First-principles data

LiCu2Al (#225), constrained to the LiAg2Al lattice; PET-OMAD-S (machine-learned potential); longitudinal wave speed cL in a polycrystal: 3.797 km s⁻¹; transverse elastic wave velocity in the polycrystal: 2.250 km s⁻¹; Debye temperature from elastic wave velocities: 299.7 K
Fe2Ga2GeN5 (#5); DFT-r2SCAN; max. atomic moment: 3.22 μ_B; magnetic polarization J: 0.00 T; modulus of the electron spin polarization P(EF): 0.0 %; ferromagnetic stabilization energy relative to the lowest competing magnetic order: -185 meV per magnetic atom
BeSnF4 (#11); DFT-r2SCAN; E_form: -2.95 eV atom⁻¹
ZnSb2O6 (#162); DFT-r2SCAN; E_form: -1.52 eV atom⁻¹
Li2ScAlO4 (#119); DFT-r2SCAN; E_form: -3.04 eV atom⁻¹
TlCl (#62); r2SCAN+rVV10; theoretical density: 6.74 g cm⁻³; E_compound − E_competing phases: 18 meV/atom; cohesive energy Ec: 3.03 eV atom⁻¹; vs lab value: TlCl (CsCl type (B2), Pm-3m): density 7 g/cm³; TlCl (Pm-3m): cohesive energy 2.6 eV per atom
LaNiAl4 (#63); DFT-r2SCAN; electrical resistivity at 300 K: 24.4 uOhm cm
KCr(CO3)2 (#148); r2SCAN+U (remark: the magnetic order is undecided); max. atomic moment: 2.47 μ_B; magnetic polarization J: 0.29 T; ferromagnetic stabilization energy relative to the lowest competing magnetic order: 0.0 meV per magnetic atom
ordered CsNiCl1.5I1.5 (#8), under uniaxial strain of -0.5% in the [001] direction; DFT-PBE; maximum spin magnetic moment on a single atom: 1.363 μ_B; strain energy per atom: 0.104 meV/atom; longitudinal stress in uniaxial tension (+) or compression (−): -0.153 GPa
body-centered cubic V; DFT-PBEsol; volume: 13.0 Å^3/atom; vs lab value: volume 13.89 Å³/atom (diffraction)
Li2BaP2 (#139); DFT-r2SCAN; net magnetic moment μ: 0.00 μB per atom
RbNaHfF6 (#33); DFT-r2SCAN; theoretical density: 4.34 g cm⁻³; E_compound − E_competing phases: 7 meV/atom; cohesive energy Ec: 5.17 eV atom⁻¹
w-BN (P63mc); revPBE+D3(BJ); min. optical phonon freq. at Γ (imag. as negative): 479.9 1/cm
AgI (#194); r2SCAN+D4; computed ΔE (lowest direct gap − fundamental gap, free-standing 1L): 0.00 eV; IP of the freestanding monolayer: 6.14 eV; vacuum-level shift from one side of a freestanding layer to the other: 0.00 eV; computed bulk-to-monolayer band-gap widening: 1.44 eV; areal magnetization of an isolated monolayer: 0 μB per nm²
InAl2P2As (I-4m2), +3% biaxial strain in the (001) plane; DFT-PBEsol; min. optical phonon freq. at Γ (imag. as negative): 78.88 1/cm; direction-averaged lattice contribution to the thermal conductivity at 300 K: 24.76 W/mK; κ_lat ⊥ c at 300 K: 29.84 W/mK; direction-averaged lattice contribution to the thermal conductivity at 300 K with every element isotopically pure: 24.82 W/mK
Sr2Cd3I10 (R-3m); HSE06+D3; computed min. direct gap: 3.49 eV; theoretical density: 5.30 g cm⁻³; E_compound − E_competing phases: 36 meV/atom
KNaTe (Pnma); HSE06+D3; computed VBM–CBM gap: 3.13 eV
CrO2 (#12); r2SCANh; theoretical density: 4.83 g cm⁻³; vs lab value: CrO2 (P42/mnm): density 4.9 g/cm³
Sr2ZnF6 (#139); DFT-PBE; net magnetic moment μ: 0.00 μB per atom
GeSeS (Pmmn); r2SCAN+rVV10; volume: 23.9 Å^3/atom
fcc Ca (#225), sheared by +1.5% between the [001] and [110] axes; DFT-PBEsol; N(E) within ~0.2 eV of EF: 1.238 states/eV per atom; ħω_p (directional average): 4.111 eV; bulk resistivity × MFP, directional mean: 11.71 10⁻¹⁶ Ω m²; strain energy per atom: 0.412 meV/atom; shear stress component: 0.225 GPa
S2O3Cl4 (#143); rev-vdW-DF2; net magnetic moment μ: 0.00 μB per atom
HP3-SiS2; DFT-r2SCAN; volume: 22.4 Å^3/atom; vs lab value: volume 21.34 Å³/atom (diffraction)
TeSe5 (#5), Sb-for-Se substitution (Sb_Se) (site 3 of 3), 20% Sb doping; PBEsol+D3(BJ); computed energy gap between occupied and unoccupied states: 0.000 eV
InAuPdSb (#156); DFT-r2SCAN; min. optical phonon freq. at Γ (imag. as negative): 68.97 1/cm
β-NaGaO2; DFT-PBE; net magnetic moment μ: 0.00 μB per atom
BaPbP2Se6 (#2); DFT-HSE06; computed VBM–CBM gap: 2.71 eV
TiWAlC (P63mc); DFT-PBE; N(E) within ~0.2 eV of EF: 0.438 states/eV per atom
ordered GaTe0.5Se0.5, 2D sheet, bilayer, 180° twist, Te above a hollow site; DFT-HSE06; computed Eg (direct): 1.683 eV
SrIr2Si2 (#139); DFT-r2SCAN; E_form: -0.96 eV atom⁻¹
TiMo3 (#10); SevenNet-l3i5 (machine-learned potential); Hill-averaged shear modulus GH: 38.41 GPa; Hill Young's modulus EH: 108.8 GPa; Hill-averaged Poisson ratio: 0.416; longitudinal wave speed cL in a polycrystal: 5.499 km s⁻¹; transverse elastic wave velocity in the polycrystal: 2.086 km s⁻¹; Debye temperature from elastic wave velocities: 280.9 K
ScCl3 (#194); the Bethe-Salpeter equation (on r2SCAN's bands); Bethe-Salpeter binding energy Eb of the first singlet exciton: 1.268 eV; splitting between the lowest singlet and the lowest bright exciton: 332 meV; total oscillator strength per unit volume of the lowest-energy bright exciton: 0.84 per nm³; f_osc (first bright exciton, optimal polarization): 2.5 per nm³; singlet–triplet energy gap ΔEST: 39.7 meV